Computed values

TaSc2C2 (C2/c)
functional: r2SCAN, harmonic
phonon entropy at 298 K calculated with r2SCAN: 95.5 J/(mol K)
r2SCAN maximum zone-center phonon frequency without the nonanalytic correction: 704 cm⁻¹
softest unstable phonon frequency calculated with the r2SCAN functional (negative, or 0 if there is none): 0 cm⁻¹
min. optical phonon freq. at Γ (DFT-r2SCAN, neg. if imag.): 142 cm⁻¹
average phonon frequency ⟨ω⟩ calculated with r2SCAN: 348 cm⁻¹
zero-point vibrational energy (ZPVE) from the r2SCAN meta-GGA: 64.7 meV atom⁻¹

Ti2HfO (Cmmm)
functional: r2SCAN, harmonic
phonon entropy at 298 K calculated with r2SCAN: 95.2 J/(mol K)
r2SCAN maximum zone-center phonon frequency without the nonanalytic correction: 543 cm⁻¹
softest unstable phonon frequency calculated with the r2SCAN functional (negative, or 0 if there is none): 0 cm⁻¹
min. optical phonon freq. at Γ (DFT-r2SCAN, neg. if imag.): 156 cm⁻¹
average phonon frequency ⟨ω⟩ calculated with r2SCAN: 269 cm⁻¹
zero-point vibrational energy (ZPVE) from the r2SCAN meta-GGA: 50.0 meV atom⁻¹

rock-salt HfN (Fm-3m)
functional: r2SCAN, harmonic
phonon entropy at 298 K calculated with r2SCAN: 46.4 J/(mol K)
r2SCAN maximum zone-center phonon frequency without the nonanalytic correction: 492 cm⁻¹
softest unstable phonon frequency calculated with the r2SCAN functional (negative, or 0 if there is none): 0 cm⁻¹
min. optical phonon freq. at Γ (DFT-r2SCAN, neg. if imag.): 492 cm⁻¹
average phonon frequency ⟨ω⟩ calculated with r2SCAN: 313 cm⁻¹
zero-point vibrational energy (ZPVE) from the r2SCAN meta-GGA: 58.2 meV atom⁻¹
experimental value: standard entropy = 45 J/(mol K) (298 K)

PdNi7Si8 (P-1)
functional: r2SCAN, harmonic
phonon entropy at 298 K calculated with r2SCAN: 378 J/(mol K)
r2SCAN maximum zone-center phonon frequency without the nonanalytic correction: 419 cm⁻¹
softest unstable phonon frequency calculated with the r2SCAN functional (negative, or 0 if there is none): 0 cm⁻¹
min. optical phonon freq. at Γ (DFT-r2SCAN, neg. if imag.): 109 cm⁻¹
average phonon frequency ⟨ω⟩ calculated with r2SCAN: 254 cm⁻¹
zero-point vibrational energy (ZPVE) from the r2SCAN meta-GGA: 47.2 meV atom⁻¹

spinel In2ZnO4
functional: r2SCAN, harmonic
phonon entropy at 298 K calculated with r2SCAN: 146.3 J/(mol K)
r2SCAN maximum zone-center phonon frequency without the nonanalytic correction: 596 cm⁻¹
softest unstable phonon frequency calculated with the r2SCAN functional (negative, or 0 if there is none): 0 cm⁻¹
min. optical phonon freq. at Γ (DFT-r2SCAN, neg. if imag.): 80 cm⁻¹
average phonon frequency ⟨ω⟩ calculated with r2SCAN: 320 cm⁻¹
zero-point vibrational energy (ZPVE) from the r2SCAN meta-GGA: 59.6 meV atom⁻¹

WC-type TaN
functional: r2SCAN, harmonic
phonon entropy at 298 K calculated with r2SCAN: 34.2 J/(mol K)
r2SCAN maximum zone-center phonon frequency without the nonanalytic correction: 548 cm⁻¹
softest unstable phonon frequency calculated with the r2SCAN functional (negative, or 0 if there is none): 0 cm⁻¹
min. optical phonon freq. at Γ (DFT-r2SCAN, neg. if imag.): 530 cm⁻¹
average phonon frequency ⟨ω⟩ calculated with r2SCAN: 382 cm⁻¹
zero-point vibrational energy (ZPVE) from the r2SCAN meta-GGA: 71.0 meV atom⁻¹
experimental value: TaN (phase not stated): standard entropy = 42.7 J/(mol K) (298 K)

ordered Mg0.75Zn0.25Se (I-42m)
functional: r2SCAN, harmonic
phonon entropy at 298 K calculated with r2SCAN: 66.4 J/(mol K)
r2SCAN maximum zone-center phonon frequency without the nonanalytic correction: 309 cm⁻¹
softest unstable phonon frequency calculated with the r2SCAN functional (negative, or 0 if there is none): 0 cm⁻¹
min. optical phonon freq. at Γ (DFT-r2SCAN, neg. if imag.): 81 cm⁻¹
average phonon frequency ⟨ω⟩ calculated with r2SCAN: 182 cm⁻¹
zero-point vibrational energy (ZPVE) from the r2SCAN meta-GGA: 33.8 meV atom⁻¹

Mn5O8 (C2/m)
functional: harmonic phonons (r2SCAN, with PBEsol+U's Born charges)
phonon entropy at 298 K calculated with r2SCAN: 205 J/(mol K)
constant-volume heat capacity at 298 K (r2SCAN, harmonic approximation): 237 J/(mol K)
r2SCAN maximum zone-center phonon frequency without the nonanalytic correction: 688 cm⁻¹
softest unstable phonon frequency calculated with the r2SCAN functional (negative, or 0 if there is none): 0 cm⁻¹
min. optical phonon freq. at Γ (DFT-r2SCAN, neg. if imag.): 175 cm⁻¹
average phonon frequency ⟨ω⟩ calculated with r2SCAN: 396 cm⁻¹

HfSc5C4 (C2/m)
functional: r2SCAN, harmonic
phonon entropy at 298 K calculated with r2SCAN: 195 J/(mol K)
r2SCAN maximum zone-center phonon frequency without the nonanalytic correction: 611 cm⁻¹
softest unstable phonon frequency calculated with the r2SCAN functional (negative, or 0 if there is none): 0 cm⁻¹
min. optical phonon freq. at Γ (DFT-r2SCAN, neg. if imag.): 144 cm⁻¹
average phonon frequency ⟨ω⟩ calculated with r2SCAN: 325 cm⁻¹
zero-point vibrational energy (ZPVE) from the r2SCAN meta-GGA: 60.5 meV atom⁻¹

stannite SnCdCu2S4 (I-42m)
functional: r2SCAN, harmonic
phonon entropy at 298 K calculated with r2SCAN: 270.4 J/(mol K)
r2SCAN maximum zone-center phonon frequency without the nonanalytic correction: 346 cm⁻¹
softest unstable phonon frequency calculated with the r2SCAN functional (negative, or 0 if there is none): 0 cm⁻¹
min. optical phonon freq. at Γ (DFT-r2SCAN, neg. if imag.): 61 cm⁻¹
average phonon frequency ⟨ω⟩ calculated with r2SCAN: 186 cm⁻¹
zero-point vibrational energy (ZPVE) from the r2SCAN meta-GGA: 34.5 meV atom⁻¹

geikielite (TiMgO3)
functional: r2SCAN, harmonic
phonon entropy at 298 K calculated with r2SCAN: 74.0 J/(mol K)
r2SCAN maximum zone-center phonon frequency without the nonanalytic correction: 717 cm⁻¹
softest unstable phonon frequency calculated with the r2SCAN functional (negative, or 0 if there is none): 0 cm⁻¹
min. optical phonon freq. at Γ (DFT-r2SCAN, neg. if imag.): 227 cm⁻¹
average phonon frequency ⟨ω⟩ calculated with r2SCAN: 404 cm⁻¹
zero-point vibrational energy (ZPVE) from the r2SCAN meta-GGA: 75.1 meV atom⁻¹
experimental value: standard entropy = 74.6 J/(mol K) (geikelite, 298.15 K), highest zone-centre phonon = 714 cm⁻¹ (powder, 293 K, Raman spectroscopy)

Ti2SrO5 (Cmcm)
functional: r2SCAN, harmonic
phonon entropy at 298 K calculated with r2SCAN: 157.6 J/(mol K)
r2SCAN maximum zone-center phonon frequency without the nonanalytic correction: 728 cm⁻¹
softest unstable phonon frequency calculated with the r2SCAN functional (negative, or 0 if there is none): 0 cm⁻¹
min. optical phonon freq. at Γ (DFT-r2SCAN, neg. if imag.): 78 cm⁻¹
average phonon frequency ⟨ω⟩ calculated with r2SCAN: 353 cm⁻¹
zero-point vibrational energy (ZPVE) from the r2SCAN meta-GGA: 65.6 meV atom⁻¹

SnTi2C MAX phase
functional: r2SCAN, harmonic
phonon entropy at 298 K calculated with r2SCAN: 89.2 J/(mol K)
r2SCAN maximum zone-center phonon frequency without the nonanalytic correction: 611 cm⁻¹
softest unstable phonon frequency calculated with the r2SCAN functional (negative, or 0 if there is none): 0 cm⁻¹
min. optical phonon freq. at Γ (DFT-r2SCAN, neg. if imag.): 70 cm⁻¹
average phonon frequency ⟨ω⟩ calculated with r2SCAN: 306 cm⁻¹
zero-point vibrational energy (ZPVE) from the r2SCAN meta-GGA: 57.0 meV atom⁻¹

Ga2Au (Fm-3m)
functional: r2SCAN, harmonic
phonon entropy at 298 K calculated with r2SCAN: 126.9 J/(mol K)
r2SCAN maximum zone-center phonon frequency without the nonanalytic correction: 149 cm⁻¹
softest unstable phonon frequency calculated with the r2SCAN functional (negative, or 0 if there is none): 0 cm⁻¹
min. optical phonon freq. at Γ (DFT-r2SCAN, neg. if imag.): 136 cm⁻¹
average phonon frequency ⟨ω⟩ calculated with r2SCAN: 118 cm⁻¹
zero-point vibrational energy (ZPVE) from the r2SCAN meta-GGA: 22.0 meV atom⁻¹

perovskite SnBaO3
functional: r2SCAN, harmonic
phonon entropy at 298 K calculated with r2SCAN: 120.0 J/(mol K)
r2SCAN maximum zone-center phonon frequency without the nonanalytic correction: 615 cm⁻¹
softest unstable phonon frequency calculated with the r2SCAN functional (negative, or 0 if there is none): 0 cm⁻¹
min. optical phonon freq. at Γ (DFT-r2SCAN, neg. if imag.): 132 cm⁻¹
average phonon frequency ⟨ω⟩ calculated with r2SCAN: 291 cm⁻¹
zero-point vibrational energy (ZPVE) from the r2SCAN meta-GGA: 54.2 meV atom⁻¹
experimental value: highest zone-centre phonon = 723 cm⁻¹ (cubic perovskite, single crystal, LO3 mode, flux-grown, far-IR spectroscopy)

CuGeAsSe (R3m)
functional: r2SCAN, harmonic
phonon entropy at 298 K calculated with r2SCAN: 139.6 J/(mol K)
r2SCAN maximum zone-center phonon frequency without the nonanalytic correction: 287 cm⁻¹
softest unstable phonon frequency calculated with the r2SCAN functional (negative, or 0 if there is none): 0 cm⁻¹
min. optical phonon freq. at Γ (DFT-r2SCAN, neg. if imag.): 56 cm⁻¹
average phonon frequency ⟨ω⟩ calculated with r2SCAN: 163 cm⁻¹
zero-point vibrational energy (ZPVE) from the r2SCAN meta-GGA: 30.3 meV atom⁻¹